Calculated properties

Task: estimate the r2SCAN meta-GGA result for NbZrBaRbO$_6$ (F$\bar{4}$3m, #216).
Answer: average volume per atom 14.1 A^3/atom

Task: estimate the GGA-PBE result for rock-salt NbC (under an applied pressure of 5 GPa).
Answer: average volume per atom 11.2 A^3/atom
Experiment gives NbC (Fm-3m) at ambient pressure a volume of 11.16 Å³/atom (diffraction).

Task: estimate the r2SCAN meta-GGA result for YBS$_3$ (P2$_1$/c, #14).
Answer: average volume per atom 19.4 A^3/atom

Task: estimate the r²SCAN+U result for Cr$_2$NiO$_7$ (C2, #5).
Answer: average volume per atom 13.2 A^3/atom

Q: What does r2SCAN meta-GGA give for NaB$_2$F$_7$ (C2, #5)?
A: The average volume per atom is 13.3 A^3/atom.

Q: What does GGA-PBE give for γ-VH2 (Fm-3m)?
A: The average volume per atom is 6.2 A^3/atom.
In the lab, VH2 (Fm-3m) shows a volume of 6.49 Å³/atom (diffraction).

Task: estimate the r²SCAN+rVV10 result for HfPdS$_4$ (P$\bar{3}$m1, #164).
Answer: average volume per atom 20.6 A^3/atom

Q: What does r²SCAN+rVV10 give for NiK$_2$S$_2$ (Immm, #71)?
A: The average volume per atom is 22.2 A^3/atom.

Q: What does GGA-PBE give for AuCu3-type Sn$_3$La?
A: The average volume per atom is 27.9 A^3/atom.
Measurements on Sn3La (Pm-3m) find a volume of 27.34 Å³/atom (diffraction).

Q: What does optB86b-vdW give for SnNa$_2$OTe (Immm, #71)?
A: The average volume per atom is 24.9 A^3/atom.

Q: What does r²SCAN+U+rVV10 give for Mo2OBr4 (C2/m)?
A: The average volume per atom is 24.9 A^3/atom.

Task: estimate the HSE06 hybrid DFT result for double perovskite WCa$_3$O$_6$.
Answer: average volume per atom 12.9 A^3/atom
When it is measured, the volume is 12.91 Å³/atom (diffraction).

Q: What does GGA-PBEsol give for LaZn (Pm-3m) (-1% biaxial strain in the (110) plane)?
A: The average volume per atom is 24.8 A^3/atom.
As measured, unstrained LaZn (Pm-3m) has a volume of 26.37 Å³/atom (diffraction).

Q: What does PBEsol+D3 give for BeTe (F-43m) (-0.8% biaxial strain in the (001) plane)?
A: The average volume per atom is 21.5 A^3/atom.

Task: estimate the r2SCAN meta-GGA result for CuSiO$_3$ (Pmma, #51).
Answer: average volume per atom 11.7 A^3/atom
Experimentally, CuSiO3 (R-3) has a volume of 15.50 Å³/atom (diffraction).

Q: What does r2SCAN meta-GGA give for PdNa$_2$O$_3$ (C2/m, #12)?
A: The average volume per atom is 11.0 A^3/atom.

Task: estimate the r2SCAN meta-GGA result for La2ReO5 (C2/m).
Answer: average volume per atom 15.1 A^3/atom

Task: estimate the CHGNet 0.3.0+D3(BJ) (machine-learned potential) result for BaAlGeH (P3m1).
Answer: average volume per atom 20.8 A^3/atom
Experimentally, it has a volume of 21.32 Å³/atom (300 K, diffraction).

Task: estimate the GGA-PBE result for AlRu$_2$Ta (P4/mmm, #123).
Answer: average volume per atom 14.8 A^3/atom

Q: What does r2SCAN meta-GGA give for AlB2-type ScB$_2$ (P6/mmm, #191)?
A: The average volume per atom is 10.1 A^3/atom.
In the lab, it shows a volume of 10.08 Å³/atom (diffraction).

Q: What does rev-vdW-DF2 give for Bi2O2Te (I4/mmm)?
A: The average volume per atom is 20.4 A^3/atom.

Task: estimate the r²SCAN+rVV10 result for PdMgTe (F$\bar{4}$3m, #216).
Answer: average volume per atom 21.2 A^3/atom

Task: estimate the GGA-PBE result for rock-salt CdS (Fm$\bar{3}$m, #225).
Answer: average volume per atom 20.7 A^3/atom
In the lab, CdS (F-43m) shows a volume of 24.81 Å³/atom (diffraction).

Q: What does r²SCAN+D4 give for chalcopyrite AlAgS$_2$?
A: The average volume per atom is 21.0 A^3/atom.
In experiments on it, the volume is 20.80 Å³/atom (diffraction).

Task: estimate the r2SCAN meta-GGA result for hexagonal Sb$_2$Te (P$\bar{3}$m1, #164).
Answer: average volume per atom 33.0 A^3/atom

Q: What does GGA-PBE give for RuSe$_2$ (Pa$\bar{3}$, #205)?
A: The average volume per atom is 18.0 A^3/atom.
Experimentally, RuSe2 (Pa-3) has a volume of 17.42 Å³/atom (diffraction).

Q: What does optB86b-vdW give for rutile SnO$_2$ (P4$_2$/mnm, #136) (+1.5% equibiaxial strain in (001))?
A: The average volume per atom is 12.6 A^3/atom.
In the lab, unstrained SnO2 (P42/mnm) shows a volume of 11.92 Å³/atom (diffraction).

Q: What does r²SCAN+rVV10 give for Mn$_3$Ni$_3$Li$_4$O$_{10}$ (P$\bar{1}$, #2)?
A: The average volume per atom is 8.7 A^3/atom.

Q: What does r2SCAN meta-GGA give for Ta$_2$B (I4/m, #87)?
A: The average volume per atom is 13.6 A^3/atom.
Experiment gives Ta2B (I4/mcm) a volume of 13.56 Å³/atom (diffraction).

Task: estimate the GGA-PBE result for AlZnPS (R3m, #160).
Answer: average volume per atom 20.5 A^3/atom

Task: estimate the r2SCAN meta-GGA result for Sn$_3$PtBa (Pm$\bar{3}$m, #221).
Answer: average volume per atom 30.8 A^3/atom

Task: estimate the DFT-LDA result for CuAu-ordered Ga2PAs (P-4m2).
Answer: average volume per atom 21.1 A^3/atom